Computed values

| Crystal | Space group | System | Functional | Remark | Result | observed |
|---|---|---|---|---|---|---|
| La2CuAl6Si4 | R-3m | - | DFT-r2SCAN | - | C_abs/V of a small sphere in water (400–700 nm) 10 μm²/μm³; C_abs/V of a small sphere in water (700–1350 nm) 5.3 μm²/μm³ | - |
| C6H10Br2N2 | P2_1/c, monoclinic | - | r2SCAN+rVV10 | - | mean atoms-in-molecules (AIM) charge on C 0.09 e; mean atoms-in-molecules (AIM) charge on H 0.33 e; mean atoms-in-molecules (AIM) charge on N -1.19 e; mean atoms-in-molecules (AIM) charge on Br -0.73 e | - |
| HfTeS4 | P2/m | - | r2SCAN + spin-orbit coupling | - | spin splitting ΔEVB 0.00 meV; valence-band linear Rashba/Dresselhaus spin-splitting coefficient 0.00 eV Å; magnitude of the conduction-band spin splitting 0.00 meV; conduction band spin splitting parameter αc 0.00 eV Å | - |
| neodymium nitride (NdN) | Fm-3m, cubic | - | DFT-HSE06 | - | magnetic moment per atom 1.50 μB/atom | saturation moment per atom = 1.55 μB (NaCl type, 0 K) |
| hafnon (hafnium silicate) | - | vacancy-H pair (V_{Hf}–H_{i}) | DFT-HSE06 | v_Hf–H_i(-5) may not be converged | total magnetic moment in charge state -5 0 μB | - |
| amorphous Ta2O5 | - | interstitial C, mean over sites | DFT-HSE06 | this method failed its lab check; a learned potential made the glass | (4+/3+) transition level above the valence band 4.05 eV; (4+/3+) transition level below the conduction band 0.83 eV; (3+/2+) triple donor level above the valence band 2.04 eV; (3+/2+) triple donor level below the conduction band 2.84 eV; (2+/1+) double donor level above the valence band 4.00 eV; (2+/1+) double donor level below the conduction band 0.88 eV | - |
| Ni3Cu | Imm2 | - | DFT-r2SCAN | - | real part of the dielectric function at 633 nm -14; imaginary relative permittivity (2nk) at 633 nm 19 | - |
| FeCuSb | - | film, in (11-20) orientation,, about 8 Å thick, with Au for the outermost Cu | DFT-PBEsol | - | magnetic moment per atom 0.76 μB/atom | - |
| VCr2Fe | F-43m | - | DFT-r2SCAN | - | atomic volume 13.0 Å3/atom | - |
| AlMg6Ca | Amm2, orthorhombic | - | DFT-r2SCAN | - | C_abs/V of a small sphere in water (400–700 nm) 11 μm²/μm³; C_abs/V of a small sphere in water (700–1350 nm) 1.7 μm²/μm³ | - |
| BaPt2S4 | P21/m | - | DFT-r2SCAN | - | average self-force constant of Ba 45 N/m; average self-force constant of Pt 244 N/m; average self-force constant of S 181 N/m | - |
| IrNi6Co5 | Immm, orthorhombic | - | DFT-r2SCAN | - | heat of formation -0.01 eV per atom | - |
| MgZnSe2 | Pmn21 | - | r2SCAN+rVV10 | - | electron effective mass m* 0.18 m₀ | - |
| 2D heterostructure tungsten sulfoselenide/tungsten disulfide | - | - | r2SCAN+rVV10 | - | interlayer binding energy per unit area 17.8 meV/Å²; interface spacing 3.41 angstrom; interfacial dipole 0.00763 eV | - |
| AlBr3·6H2O | R-3c, rhombohedral | - | DFT-HSE06 | - | theoretical band gap 5.55 eV | - |
| orthorhombic Bi2Se3 | Pnma | +1.5% uniaxial strain along [010], other dimensions held | DFT-PBEsol | - | energy relative to the unstrained structure 1.375 meV/atom; applied uniaxial stress (σ > 0 for tension) 1.097 GPa | - |
| 2H-molybdenum diselenide | - | substitutional N impurity at the Se site (N_{Se}), in the growth that favours it most | r2SCAN+rVV10 with HSE06 band edges | The perfect crystal gains by a distortion that a defect or a carrier set off in another calculation, so it is probably unstable at 0 K, and these numbers are for the undistorted form | ΔHf (EF = E_VBM + Eg/2) 1.20 eV | - |
| Pd2CdAuZn | Cmcm | - | DFT-PBEsol | - | mean density of states in a window of roughly ±0.2 eV centred on EF 0.280 states/eV per atom; G_VRH 47.91 GPa; E_Hill 129.9 GPa; Poisson's ratio νH in the Hill approximation 0.356; vL (polycrystal) 4.125 km s⁻¹; vt (polycrystal) 1.953 km s⁻¹ | - |
| PtLuSi | Pnma, orthorhombic | - | DFT-r2SCAN | - | Vzz(Lu) 0.88 ×10²¹ V/m²; size of the Lu NMR quadrupolar coupling CQ 74.3 MHz; highest Lu NQR frequency 15.9 MHz; Vzz(Si) 2.51 ×10²¹ V/m²; EFG asymmetry (Si) 0.19 | - |
| SrBiFeNbO6 | R3 | - | DFT-r2SCAN | doubtful: the cell is unstable against strain in DFT | elastic modulus C11 155.5 GPa; elastic modulus C12 143.6 GPa; elastic modulus C13 48.75 GPa; elastic modulus C33 139.2 GPa; elastic modulus C44 11.68 GPa | - |
| BiPtHo | F-43m, cubic | - | r2SCAN + spin-orbit coupling | The undoped crystal's own electrons and holes change the coefficient by 10 μV/K or more up to 10¹⁹ per cm³ at 300 K, up to 10²⁰ at 600 K and up to 10²⁰ at 900 K, and the second set's often at heavier doping and lower temperature too. Those values, of which some even have their sign reversed, hang on the overlap, and on giving electrons and holes the same relaxation time. In the DFT code and without spin-orbit coupling, HSE06 gives these bands no gap | intrinsic Seebeck coefficient at 300 K -64 uV/K; intrinsic Seebeck coefficient at 600 K -61 uV/K; intrinsic Seebeck coefficient at 900 K -58 uV/K | - |
| Ca3SnC4N8 | R3m, rhombohedral | - | DFT-r2SCAN | - | magnetic moment per atom 0.00 μB/atom | - |
| UNi2 | P63/mmc | neutral U-on-Ni antisite (site 2 of 2), 36-atom cell | DFT-r2SCAN | - | mean density of states in a window of roughly ±0.4 eV centred on EF 1.417 states/eV per atom; spin polarisation of the electronic states near the Fermi level 30.98 %; net spin magnetisation per cell 22.19 μB; maximum spin magnetic moment on a single atom 1.548 μB | - |
| tungsten thiotetrachloride (WSCl4) | P-1, triclinic | - | r2SCAN+D3(BJ)-ATM | - | atomic volume 26.3 Å3/atom | volume = 26.27 Å³/atom (diffraction) |
| Rh3Cr | Pm-3m, cubic | - | rVV10 | without LO-TO splitting | highest-frequency Γ mode without LO–TO splitting 224 1/cm | - |
| bismuth oxyselenide (101) [I4/mmm]/MgAl2C2 (0001) [P-3m1] interface | - | - | r2SCAN+rVV10 | - | work of separation (WoS) 0.80 J/m²; shortest interfacial contact distance 1.85 angstrom | - |
| hcp aluminum | - | +0.8% uniaxial strain along [0001] | vdW-DF2 | - | atomic volume 17.6 Å3/atom | unstrained Al (Fm-3m): volume = 16.41 Å³/atom (diffraction) |
| amorphous Al51Si49 oxynitride with 37% N | - | - | r2SCAN+rVV10 | a learned potential made the glass | ρ 2.937 g/cm3; elastic modulus 163.546 GPa; mean cation coordination number 4.191; mean bond length ⟨d⟩ 1.766 angstrom; formation energy E_f -2.309 eV per atom | - |
| NiTi3V2(PO4)6 | R3 | - | r2SCAN+U | - | electron mass m* in the basal (ab) plane 25 m₀; electron effective mass along the c axis 6.5 m₀ | - |
| AlCdSbSe | R3m, rhombohedral | - | DFT-PBEsol | - | θD from elastic constants 230.9 K | - |
| PtIr2Rh9 | P4/mmm, tetragonal | - | DFT-r2SCAN | - | unscreened Drude plasma energy 7.89 eV; lowest unscreened intraband plasma energy over electric-field directions 7.14 eV; lowest volume plasmon energy Ep 9.05 eV; negative of the ratio of the real to the imaginary part of the permittivity at 633 nm 1.1; solar absorptance αs (opaque) 17 %; T_vis of a 10 nm film 10 % | - |
| Bi2Tl | P6/mmm, hexagonal | - | r2SCAN+rVV10 | - | bulk modulus K 48 GPa | - |